Compound & Symmetry & System & Method & Result & experiment \\
\hline
chalcopyrite AgGaS2 & I-42d & temperature: 300 & self-consistent phonons (a learned potential corrected by r2SCAN, on DFT's structure as the potential relaxed it when warm) & lowest static frequency in the superlattice at 300 K by SCPH in a potential corrected to r2SCAN 27 cm⁻¹; static frequency of the softest mode that doubles the cell at 300 K by SCPH in a potential corrected to r2SCAN 34 cm⁻¹; static frequency of the lowest optical mode at Γ at 300 K by SCPH in a potential corrected to r2SCAN 33 cm⁻¹; static frequency of the lowest optical mode at Γ, if it's polar, at 300 K by SCPH in a potential corrected to r2SCAN 33 cm⁻¹; anharmonicity σ, with zero-point motion, at 300 K by SCPH in a potential corrected to r2SCAN 0.27; volume at 300 K by SCPH in a potential corrected to r2SCAN 21.70 Å³ per atom & volume 21.30 Å³/atom (diffraction) \\
galena (PbS) & Fm-3m & temperature: 300 & self-consistent phonons (a learned potential corrected by r2SCAN, on DFT's structure as the potential relaxed it when warm) & lowest static frequency in the superlattice at 300 K by SCPH in a potential corrected to r2SCAN 27 cm⁻¹; static frequency of the softest mode that doubles the cell at 300 K by SCPH in a potential corrected to r2SCAN 40 cm⁻¹; static frequency of the lowest optical mode at Γ at 300 K by SCPH in a potential corrected to r2SCAN 64 cm⁻¹; static frequency of the lowest optical mode at Γ, if it's polar, at 300 K by SCPH in a potential corrected to r2SCAN 64 cm⁻¹; anharmonicity σ, with zero-point motion, at 300 K by SCPH in a potential corrected to r2SCAN 0.37; vibrational free energy at 300 K by SCPH in a potential corrected to r2SCAN -62.2 meV per atom & - \\
Ba$_{3}$V$_{2}$O$_{8}$ & R-3m & temperature: 300 & self-consistent phonons (a learned potential corrected by r2SCAN, on DFT's structure as the potential relaxed it when warm) & lowest static frequency in the superlattice at 300 K by SCPH in a potential corrected to r2SCAN 47 cm⁻¹; static frequency of the softest mode that doubles the cell at 300 K by SCPH in a potential corrected to r2SCAN 47 cm⁻¹; static frequency of the lowest optical mode at Γ at 300 K by SCPH in a potential corrected to r2SCAN 56 cm⁻¹; static frequency of the lowest optical mode at Γ, if it's polar, at 300 K by SCPH in a potential corrected to r2SCAN 56 cm⁻¹; anharmonicity σ, with zero-point motion, at 300 K by SCPH in a potential corrected to r2SCAN 0.21; volume at 300 K by SCPH in a potential corrected to r2SCAN 16.13 Å³ per atom & volume 15.70 Å³/atom (diffraction) \\